Task: estimate the PET-OMat-S (machine-learned potential) result for IrPtSi2 (P4/mmm).
Answer: enthalpy of formation -0.24 eV per atom

Q: What does HSE06 hybrid DFT give for KNiF2 (P4/mmm)?
A: The theoretical minimum direct band gap is 2.66 eV.

Q: What does r2SCAN meta-GGA give for Li2NiSi (P4/nmm)?
A: The r2SCAN electron-phonon resistivity at 300 K in the lowest-resistivity direction is 14.10 micro-ohm cm.

Q: What does DFT-LDA give for alpha-Sn (Fd-3m)?
A: The cell volume per atom is 34.3 Å³ per atom.
When it is measured, the volume is 34.19 Å³/atom (diffraction).

Task: estimate the r²SCAN+U+rVV10 result for InVCl3 (P63/mmc).
Answer: density ρ 3.71 g/cc and energy above the convex hull of competing phases 15 meV atom⁻¹

Task: estimate the r2SCAN meta-GGA result for InSb.
Answer: cell volume per atom 35.2 Å³ per atom
In experiments on InSb (F-43m), the volume is 33.85 Å³/atom (diffraction).

Q: What does r2SCAN meta-GGA give for ordered Ba0.5Ca0.5B2O4 (P2)?
A: The enthalpy of formation is -2.88 eV per atom.

Q: What does r²SCAN+U give for Tl4Ti3F13 (P1)?
A: The cell volume per atom is 17.0 Å³ per atom.